Calculated properties

DFT (LDA) predicts that tetragonal B2NP [P-4m2, #115] ((001)-plane biaxial strain: -0.5%) has a harmonic average of the effective mass of holes over crystal directions of 0.310 mₑ. WC gives cubic zinc telluride a harmonic average of the effective mass of holes over crystal directions of 0.179 mₑ. Experiment gives it a hole mass of 0.6 m_e (zinc blende, single value). DFT-PBE gives monoclinic Sc2InBN4 [P2/m, #10] a harmonic average of the effective mass of holes over crystal directions of 0.620 mₑ. PBE+D3(BJ) predicts that CuAu-ordered Ga0.5Al0.5N has a harmonic average of the effective mass of holes over crystal directions of 0.517 mₑ. DFT-PBEsol predicts that 3R-copper aluminum oxide (+1.5% [11-20] uniaxial strain) (remark: doubtful) has a harmonic average of the effective mass of holes over crystal directions of 2.092 mₑ. Measurements on unstrained CuAlO2 (delafossite 3R, R-3m) find a hole mass of 0.6 m_e (single crystal, in the basal plane, 300 K, ARPES). optB88-vdW predicts that GeSi13 [R3m] (+2% biaxial strain in the (0001) plane, other dimensions held) has a harmonic average of the effective mass of holes over crystal directions of 0.213 mₑ. LAK gives zinc-blende GaP [F-43m] a harmonic average of the effective mass of holes over crystal directions of 0.249 mₑ. Experimentally, it has a hole mass of 0.6 m_e (cubic). revPBE+D3(BJ) predicts that monoclinic ordered Sn0.25Si0.75O2 [C2, #5] has a harmonic average of the effective mass of holes over crystal directions of 3.552 mₑ.